- TiCr2AlC2 (P63/mmc), +3.38% shear strain between [11-20] and [0001]: PBEsol density of states within about 0.4 eV of the Fermi level 0.663 states/eV per atom, spin polarisation near the Fermi level 15.94 %, largest spin moment on one atom 0.676 μB, energy relative to the unstrained cell 5.121 meV/atom, shear stress 4.559 GPa
- Fe$_2$AgAl$_3$ (P4/mmm): HSE06 density of states within about 0.4 eV of the Fermi level 0.286 states/eV per atom, spin polarisation near the Fermi level -41.48 %, largest spin moment on one atom 0.638 μB
- Ti3NSe (Cmcm), S substituting for Se, 1 in 6: r2SCAN density of states within about 0.4 eV of the Fermi level 0.586 states/eV per atom
- RuIr$_3$ (C2/m), nickel substitutional on iridium (NiIr) (site 3 of 3), site fraction 1/24: LDA density of states within about 0.4 eV of the Fermi level 0.952 states/eV per atom
- NbAs2 (Pa-3): revTPSS density of states within about 0.4 eV of the Fermi level 1.268 states/eV per atom
- CoCu$_5$Sn$_6$ (R$\bar{3}$): HSE06 density of states within about 0.4 eV of the Fermi level 0.347 states/eV per atom
- La$_2$Ni$_4$AgP$_3$ (P$\bar{4}$m2), neutral antisite silver on the nickel sublattice (AgNi) (site 3 of 3), cell size N$_{atoms}$ = 30: PBEsol density of states within about 0.4 eV of the Fermi level 0.550 states/eV per atom
- Mn$_6$FeCo (P4/mmm), ruthenium substitutional on cobalt (RuCo), site fraction 1/4: PBEsol (remark: doubtful) density of states within about 0.4 eV of the Fermi level 1.226 states/eV per atom, spin polarisation near the Fermi level 8.42 %, net spin moment of the cell 2.662 μB, largest spin moment on one atom 1.724 μB
- Ni$_2$AuZn (I4/mmm): r2SCAN density of states within about 0.4 eV of the Fermi level 1.030 states/eV per atom
- Cu3In3SeS5 (P31m): rev-vdW-DF2 density of states within about 0.4 eV of the Fermi level 0.146 states/eV per atom
- Y$_4$AgSeS$_2$ (P2/m), neutral antisite selenium on the sulfur sublattice (SeS) (site 1 of 2), cell size N$_{atoms}$ = 32: r2SCAN density of states within about 0.4 eV of the Fermi level 0.511 states/eV per atom
- CoCu3Al8 (C222): LAK (remark: doubtful) density of states within about 0.4 eV of the Fermi level 0.346 states/eV per atom
- La3Ag2NiSn3 (P-62m): r2SCAN density of states within about 0.4 eV of the Fermi level 0.621 states/eV per atom
- SrRu2SiP (I4mm), neutral O interstitial, 25-atom cell: HSE06 density of states within about 0.4 eV of the Fermi level 0.267 states/eV per atom
- YNi$_4$Al (Cmmm): PBEsol density of states within about 0.4 eV of the Fermi level 0.666 states/eV per atom
- NaLi$_2$S$_9$ (Imm2): PBEsol+D3(BJ) density of states within about 0.4 eV of the Fermi level 0.190 states/eV per atom
- ordered HfTa$_{0.5}$Nb$_{1.5}$N$_3$ (R32): AM05 density of states within about 0.4 eV of the Fermi level 0.317 states/eV per atom
- MgZr$_2$Mo (P4/mmm): PBEsol density of states within about 0.4 eV of the Fermi level 0.933 states/eV per atom
- Ca7In3O2 (Cmmm), at 0.5 GPa: r2SCAN density of states within about 0.4 eV of the Fermi level 0.297 states/eV per atom
- HfIr$_6$Sn (Cmmm), ordered Cmmm structure: r2SCAN density of states within about 0.4 eV of the Fermi level 0.739 states/eV per atom, energy relative to the P4/mmm order 25.17 meV/atom
- CuMnSnSe$_4$ (Imma): HSE06 density of states within about 0.4 eV of the Fermi level 0.194 states/eV per atom, spin polarisation near the Fermi level 63.03 %, largest spin moment on one atom 4.041 μB
- Ti$_4$CoNiAl$_5$ (Pm): r2SCAN density of states within about 0.4 eV of the Fermi level 0.553 states/eV per atom
- CrB$_4$ (Immm): PBEsol density of states within about 0.4 eV of the Fermi level 0.129 states/eV per atom
- Ca$_2$RuO$_4$ (Cmce), 12 GPa: r2SCAN density of states within about 0.4 eV of the Fermi level 0.207 states/eV per atom, spin polarisation near the Fermi level -57.43 %, largest spin moment on one atom 1.429 μB; vs experiment: Ca2RuO4 (S-Pbca (insulating)) at ambient pressure: ordered moment 1.3 μB (for Ru, neutron powder diffraction)
- BaSrCaRuO$_6$ (I$\bar{4}$): LDA density of states within about 0.4 eV of the Fermi level 0.482 states/eV per atom, spin polarisation near the Fermi level 36.35 %, largest spin moment on one atom 1.022 μB
- ZrNiCu$_4$ (F$\bar{4}$3m), vanadium substitutional on zirconium, V doping level: 12.5%: r2SCAN-L density of states within about 0.4 eV of the Fermi level 0.507 states/eV per atom
- CdAg2Zn (C2/m): r2SCAN density of states within about 0.4 eV of the Fermi level 0.243 states/eV per atom, highest zone-centre vibration of the computed cell 173.4 cm⁻¹
- TiMn$_7$In (Imm2): PBEsol (remark: doubtful) density of states within about 0.4 eV of the Fermi level 1.067 states/eV per atom, spin polarisation near the Fermi level 9.43 %, largest spin moment on one atom 2.773 μB
- Ta$_3$Ti$_3$WIr$_5$ (Cmm2): r2SCAN density of states within about 0.4 eV of the Fermi level 0.606 states/eV per atom
- Ni$_9$Zn$_2$Sb (P4/mmm), arsenic substitutional on antimony (AsSb), site fraction 1/4: PBEsol density of states within about 0.4 eV of the Fermi level 1.062 states/eV per atom, spin polarisation near the Fermi level -29.07 %, net spin moment of the cell 9.719 μB, largest spin moment on one atom 0.431 μB
- CuIrAl$_{10}$ (Pmmm), periodic 2/2 multilayer: r2SCAN density of states within about 0.4 eV of the Fermi level 0.320 states/eV per atom
- Zr3Zn2O (P4132): HSE06 density of states within about 0.4 eV of the Fermi level 0.636 states/eV per atom